Computed values

Q: What does SevenNet-l3i5 (machine-learned potential) give for WC-type molybdenum phosphide?
A: The average volume per atom is 14.6 Å^3/atom.
In the lab, it shows a volume of 14.35 Å³/atom (diffraction).

Task: estimate the SevenNet-l3i5 (machine-learned potential) result for Ba2NBr (R-3m, no. 166).
Answer: average volume per atom 30.3 Å^3/atom

Task: estimate the PET-OMAD-S (machine-learned potential) result for rutile-type magnesium hydride (ε_[110] = +0.5%, uniaxial).
Answer: average volume per atom 10.1 Å^3/atom
In experiments on unstrained MgH2 (P42/mnm), the volume is 10.27 Å³/atom (diffraction).

Q: What does PBEsol give for fluorite-type platinum dialuminide (Fm-3m, no. 225) ((110) biaxial strain, ε = +1.5%)?
A: The average volume per atom is 17.3 Å^3/atom.
Experimentally, unstrained PtAl2 (Fm-3m) has a volume of 17.20 Å³/atom (diffraction).

Q: What does r²SCAN give for Na6CdO4 (P42/nmc, no. 137)?
A: The average volume per atom is 14.4 Å^3/atom.

Q: What does PBE give for CaIrS2O (Cmcm, no. 63)?
A: The average volume per atom is 16.6 Å^3/atom.

Task: estimate the r²SCAN result for MgMnHf2N4 (I-4m2, no. 119).
Answer: average volume per atom 11.2 Å^3/atom

Task: estimate the r2SCAN+rVV10 result for Th2Al (I4/mcm, no. 140).
Answer: average volume per atom 27.9 Å^3/atom

Q: What does r²SCAN give for ordered Zr0.5Hf0.5C (P-6m2, no. 187)?
A: The average volume per atom is 12.7 Å^3/atom.

Task: estimate the r²SCAN result for CdZnGeO4 (I212121, no. 24).
Answer: average volume per atom 13.1 Å^3/atom

Q: What does r²SCAN give for VW4C4N (P3m1, no. 156)?
A: The average volume per atom is 10.1 Å^3/atom.

Q: What does r²SCAN give for LuScS2 (P4/mmm, no. 123)?
A: The average volume per atom is 18.6 Å^3/atom.

Q: What does WC give for titanium orthosilicate (I-4m2, no. 119)?
A: The average volume per atom is 10.1 Å^3/atom.

Task: estimate the r2SCAN+rVV10 result for Ba2Pd2Tl (Immm, no. 71).
Answer: average volume per atom 27.9 Å^3/atom

Task: estimate the r²SCAN result for lithium gallate (I-42d, no. 122).
Answer: average volume per atom 10.7 Å^3/atom
Measurements on LiGaO2 (Pna21) find a volume of 10.75 Å³/atom (diffraction).

Q: What does PET-MAD-S 1.6 (machine-learned potential) give for antifluorite dimagnesium carbide?
A: The average volume per atom is 13.4 Å^3/atom.